First-principles data

## Fe₂AsP in Pmc2₁, #26
r2SCAN results
DOS(E_F): 0.090 per eV per atom

## amorphous SiZrOxNy (Si:Zr = 93:7, O:N = 24:76)
r²SCAN+rVV10 results
remark: a learned potential made the glass
κ_min (Cahill-Pohl, 300 K): 1.5 W m-1 K-1
Cahill minimum lattice thermal conductivity κ_min at high temperature: 2.1 W m-1 K-1
longitudinal sound velocity: 8.80 km/s
transverse sound speed c_T: 5.10 km/s

## LiAlO₂ in P6₃/mmc, #194, at a pressure of 4 GPa
HSE06 results
calculated minimum vertical band gap: 5.811 eV
direction-averaged hole mass m_h (harmonic mean): 1.229 m0

## HfZrCuZn in P4mm, #99
r2SCAN results
net magnetic moment μ: 0.2 μB/atom

## In₂Ga₇Sn in Cmmm, #65
r2SCAN results
In 5s contribution to N(E_F) in states per eV per In atom: 0.10
In 5p contribution to N(E_F) in states per eV per In atom: 0.30
Ga 4s contribution to N(E_F) in states per eV per Ga atom: 0.095
Ga 4p contribution to N(E_F) in states per eV per Ga atom: 0.28
Sn 5s contribution to N(E_F) in states per eV per Sn atom: 0.079
Sn 5p contribution to N(E_F) in states per eV per Sn atom: 0.36

## Sc₃MnAl₃Ge₂ in P-62m, #189
r2SCAN results
DOS(E_F): 0.48 per eV per atom

## Rb₂SrOs₂O₇ in I4/mmm, #139
r2SCAN results
effective mass of electrons: 0.87 m0

## beta-Ga₂O₃ in C2/m, #12, biaxially strained by -1% in the (001) plane
PBEsol results
lowest ω_opt(Γ) (< 0 if imaginary): 106.3 cm-1
average electronic part of the relative permittivity: 4.159
isotropically averaged refractive index n(λ → ∞): 2.039
expt.: unstrained Ga2O3 (C2/m): electronic permittivity = 3.7 (square of refractive index), refractive index = 1.93

## I4/mmm In(110) on 4H SiC(10-10), fit 2
r²SCAN+rVV10 results
remark: this method failed a lab check: work of separation
work of separation: 2.15 J/m^2

## RhMnNi2Se8 in C2/m, at 1 GPa
HSE06 results
remark: not the ground state
calculated electronic band gap: 0.0 eV

## C₁₆H₁₂ClNO₃ in P-1, #2
r²SCAN+rVV10 results
energy above the hull (EAH): 245 meV/atom
cohesion energy: 5.22 eV/atom
density: 1.54 g cm⁻³

## Mg₂AsP₃ in C2, #5
SCAN+rVV10 results
ΔE_f: -0.4 eV/atom

## Sb₁₆Se₃ in R-3m, #166
HSE06 results
calculated band gap with SOC: 0.00 eV

## V₃CrB₄ in Pmm2, #25
r2SCAN results
average net Bader charge per V atom: 1.11 e
average net Bader charge per Cr atom: 0.74 e
average net Bader charge per B atom: -1.02 e

## PbHgMn₂Cl₈ in P2/m, #10
r²SCAN+U+rVV10 results
effective mass of electrons: 1.10 m0

## Ca2MgBiSb in Cmc21
HSE06+SOC results
intrinsic a-axis thermopower at 300 K: -502 uV/K
intrinsic a-axis thermopower at 600 K: -325 uV/K
intrinsic a-axis thermopower at 900 K: -251 uV/K
undoped b-axis Seebeck coefficient at 300 K: 366 uV/K
undoped b-axis Seebeck coefficient at 600 K: 193 uV/K
undoped b-axis Seebeck coefficient at 900 K: 148 uV/K

## PbUO4 in Pbcm, F on O's site, site 8e at 0.3 0.09 0.58
r²SCAN with HSE06 band edges results
zero-phonon line for hole capture in charge state 0: 1.63 eV
lattice reorganization energy λ (h⁺ capture, initial q = 0): 0.82 eV
mean phonon energy E_ph for capture of a hole by the 0 charge state: 76 meV
Huang–Rhys factor S (lower bound, hole capture, q = 0): 10.7
classical NMP hole-capture barrier (initial charge state 0): 0.20 eV
PL band maximum ħω_max for radiative capture of a VBM hole in charge state 0: 0.81 eV

## AlSb, N at the Sb position
r²SCAN+rVV10 with HSE06 band edges results
zero-phonon line for hole capture in charge state -1: 1.24 eV
lattice reorganization energy λ (h⁺ capture, initial q = -1): 0.09 eV
PL band maximum ħω_max for radiative capture of a VBM hole in charge state -1: 1.15 eV
300 K emission peak width (FWHM) for capture of a VBM hole by the -1 charge state: 0.16 eV

## La₇CoBr₁₂ in R-3, #148
r²SCAN+rVV10 results
energy above the hull (EAH): 28 meV/atom
cohesion energy: 4.49 eV/atom
density: 4.83 g cm⁻³

## Ba₃Ga₃TaSi₂O₁₄ in P321, #150
r2SCAN results
Ba-site V_zz: -7.50 ×10²¹ V/m²
asymmetry parameter η of the Ba EFG tensor: 0.91
magnitude of the Ba quadrupole coupling constant: 42.8 MHz
highest pure quadrupole resonance frequency of barium: 24.1 MHz
Ga-site V_zz: -6.87 ×10²¹ V/m²
asymmetry parameter η of the Ga EFG tensor: 0.02

## MnNpSe₃ in Cmcm, #63
r2SCAN results
centre of gravity of the occupied Se 4p states with respect to the Fermi energy: -2.96 eV

## Y₃In₅(111) surface in Cmcm, #63, Y termination above Y and 2 In
r2SCAN results
WF: 3.6 eV

## MgSO4·H2O in C2/c
r2SCAN results
pressure coefficient of the band gap dE_g/dP: 104 meV/GPa
calculated bandgap volume deformation potential α_V: -5.52 eV
calculated direct band gap deformation potential ∂E_g,dir/∂ln V: -5.52 eV
bulk modulus of elasticity: 53.1 GPa
expt.: bulk modulus = 48.1 GPa (high-pressure XRD)

## MnNi in I4₁/amd, #141
r2SCAN results
atomic volume: 12 Å³ per atom
expt.: MnNi (P4/mmm): volume = 11.89 Å³/atom (diffraction)